First-principles data

We ran r2SCAN on orthorhombic Ti$_6$IrZn$_5$ [Cmmm] and found that its width of the hyperbolic frequency range is 0.00 eV and its average interband ε₂ between 800 and 2500 nm is 38.

We ran r2SCAN+rVV10 on amorphous Hf–Zr–O–N (21.4 at.% Hf, 14.8 at.% Zr, 46.6 at.% O and 17.2 at.% N) (remark: a learned potential made the glass) and found that its 300 K min. thermal conductivity (Cahill-Pohl) is 0.96 W/mK, its glass-limit thermal conductivity from Cahill's formula for T ≫ Θ$_D$ is 1.1 W/mK, its longitudinal sound velocity v$_l$ is 5.20 km s⁻¹ and its v$_T$ is 2.70 km s⁻¹.

When Sr2IrSnN2 [Pmmm] is calculated with optB88-vdW, the calculated energy band gap is 0.0 eV.

When a Zn-for-B substitution in B2 O6 Pt1 Sr1 [R-3] (1 in every 8 substituted) is calculated with PBEsol, the energy of substitution is 4.9 eV.

When trigonal SrAu$_2$AgZn$_2$ (10-10) [P-3m1] (slab thickness = 7.7 Å) is calculated with HSE06, the mean density of states in a window of roughly ±0.2 eV centred on E$_F$ is 0.309 states/eV per atom.

When triclinic C$_{18}$H$_{32}$CuN$_2$O$_{16}$ [P-1] is calculated with HSE06, the max abs(m) in Cu atomic spheres is 0.79 μB.

When PbTiO3 [P21/m] (-1.5% biaxial strain in the (100) plane) is calculated with PBEsol (remark: without LO-TO splitting), the highest-frequency Γ mode without LO–TO splitting is 803 1/cm. In the lab, unstrained PbTiO3 (tetragonal perovskite, P4mm) shows a highest zone-centre phonon of 626.8 cm⁻¹ (ceramic, 300 K, unpolarised Raman).

When tetragonal Ba$_3$PtO$_4$ [I4/mmm] is calculated with LDA (remark: without LO-TO splitting), the highest-frequency Γ mode without LO–TO splitting is 651 1/cm.

When monoclinic PdAuTeO$_6$ [C2/c] (T = 600 K) is calculated with r2SCAN, the size of cubic forces relative to harmonic forces in per cent for classical thermal motion is 21, the 4ph percentage of the scattering rate of heat-carrying modes is 8 and the Wigner coherence term as a percentage of total κ$_L$ is 7.

We ran r2SCAN with spin–orbit coupling on electrons in the conduction band of double perovskite Ba$_2$ZnMoO$_6$ and found that its highest power factor normalised by the relaxation time at 300 K is 16 ×10¹⁰ W/(m K² s), its highest power factor normalised by the relaxation time at 600 K is 34 ×10¹⁰ W/(m K² s) and its highest power factor normalised by the relaxation time at 900 K is 41 ×10¹⁰ W/(m K² s).

When triclinic C$_{14}$H$_{15}$N$_3$ [P-1] is calculated with r2SCAN+rVV10, the average QTAIM charge of C is 0.23 e, the average QTAIM charge of H is 0.04 e and the average QTAIM charge of N is -1.26 e.

We ran r2SCAN on CrF2 [P21/c] and found that its formation energy per atom is -2.7 eV atom⁻¹. In the lab, it shows a formation enthalpy of -775.3 kJ/mol, or -2.678 eV/atom (monoclinic, 298 K).

When cubic HoNiSb [F-43m] is calculated with B3LYP (remark: 4f levels left out), the calculated energy band gap is 0.9 eV. Experimentally, HoNiSb (F-43m) has a band gap of 0.15 eV (thermal activation gap).

We ran r2SCAN on tetragonal Y$_4$InN$_5$ [P4/mmm] and found that its crystal density is 5.30 g/cc, its ΔE vs. competing phases is 208 meV per atom and its cohesive energy is 5.66 eV atom⁻¹.

We ran LDA on monoclinic K$_2$SrCd$_2$O$_4$ (010) [C2/m] (slab thickness = 7.4 Å) (remark: doubtful: it includes the strain energy of another functional's geometry) and found that its surface energy is 0.7 J m-2.

We ran r2SCAN on Zr4CrZn3 [P4/mmm] and found that its magnetization M is 0.2 μ_B/atom.

When the zinc-blende ZnTe(100)/tetragonal BaTiO$_3$(100) heterojunction is calculated with r2SCAN+rVV10 with HSE06 band edges, the valence band offset E$_v$(ZnTe) − E$_v$(BaTiO$_3$) is 3.13 eV and the conduction band offset E$_c$(ZnTe) − E$_c$(BaTiO$_3$) is 1.88 eV.

When Nb(110) on N-ended Ta2N(11−21) (ε-Fe2N structure) is calculated with r2SCAN+rVV10, the W$_{sep}$ is 3.89 J m-2, the work of adhesion W$_{ad}$ (at most 2γ_metal) is 3.89 J m-2, the angle of contact is 55 degrees and the interlayer distance at the interface is 1.32 Å.

We ran r2SCAN on TmHg3 [P63/mmc] and found that its width of the hyperbolic frequency range is 0.00 eV and its average interband ε₂ between 800 and 2500 nm is 50.

We ran HSE06 on amorphous Al–Y–Si–O (21.8 at.% Al, 15.8 at.% Y, 2 at.% Si and 60.4 at.% O) (remark: a learned potential made the glass) and found that its calculated energy gap including band tails is 5.237 eV.

We ran r2SCAN+rVV10 with HSE06 band edges on H$_\text{i}$ in monoclinic Cd$_2$ZnTe$_3$ [Cc] (in the growth limit that most favours this defect) and found that its E$_f$(q = +1, E$_F$ = E$_{VBM}$) is 1.16 eV and its E$_f$(q = -1, E$_F$ = E$_{VBM}$) is 3.14 eV.

We ran HSE06 on tetragonal LaSc$_2$Cu [P4mm] (lattice fixed to that of LaY$_2$Cu) and found that its lowest optical-branch frequency at the BZ center (negative for an imaginary mode) is 58.08 1/cm.

When CsAsOF4 [P21/c] is calculated with HSE06, the calculated energy band gap is 6.4 eV.

When free holes in orthorhombic Lu$_3$TaO$_7$ [C222$_1$] is calculated with HSE06 with spin–orbit coupling, the highest power factor normalised by the relaxation time at 300 K is 8.9 ×10¹⁰ W/(m K² s), the highest power factor normalised by the relaxation time at 600 K is 21 ×10¹⁰ W/(m K² s) and the highest power factor normalised by the relaxation time at 900 K is 28 ×10¹⁰ W/(m K² s).

We ran HSE06 on Rb2Li2SnO4 [C2/m] and found that its calculated energy band gap is 4.3 eV.

We ran r2SCAN on orthorhombic IrPTe (001) [Pbca] and found that its surface ionization potential is 5.1 eV.

We ran r2SCAN on CuAl5Se8 [C2] (at 300 K) and found that its lattice thermal conductivity (k$_L$) is 6.2 W/mK, its lattice contribution to thermal conductivity in the isotopically pure limit is 6.3 W/mK, its κ$_{lat}$ (grain size 100 nm) is 2.9 W/mK, its thermal diffusivity of the lattice is 3.9 mm²/s, its volumetric heat capacity at constant volume is 1.57 MJ/(m³ K) and its heat-capacity-weighted relative anharmonic linewidth (% of phonon frequency) is 1.0.

When hexagonal close-packed magnesium is calculated with PBE, the rigidity modulus μ of the isotropic aggregate is 18.1 GPa, the E$_{iso}$ is 46.6 GPa, the orientation-averaged Poisson's ratio is 0.286, the elastic modulus C$_{11}$ is 60.9 GPa, the elastic modulus C$_{12}$ is 27.5 GPa and the elastic modulus C$_{13}$ is 21.4 GPa. As measured, Mg (P63/mmc) has a shear modulus of 17.2 GPa (293 K), a Young's modulus of 44.3 GPa (polycrystal, 293 K), a Poisson's ratio of 0.29 (polycrystal, 295 K), a C11 of 59.4 GPa (hcp, single crystal, 300 K, adiabatic), a C12 of 26.12 GPa (hexagonal, single crystal, 298 K) and a C13 of 21.7 GPa.

When orthorhombic CaMgAl [Imma] is calculated with r2SCAN, the elastic tensor component C$_{44}$ is 33.6 GPa, the elastic tensor component C$_{55}$ is 39.6 GPa and the elastic tensor component C$_{66}$ is 26.3 GPa.

When FeGe [F-43m] (no spin) is calculated with r2SCAN, the crystal density is 5.93 g/cc and the cohesive energy is 3.10 eV atom⁻¹.

When monoclinic Rb$_2$SrCd$_2$S$_4$ [C2/m] is calculated with LDA (remark: doubtful: it includes the strain energy of another functional's geometry), the formation energy per atom is -1.2 eV atom⁻¹.

We ran GW (G0W0@r2SCAN) on monoclinic lanthanum tantalate and found that its calculated energy band gap is 5.5 eV.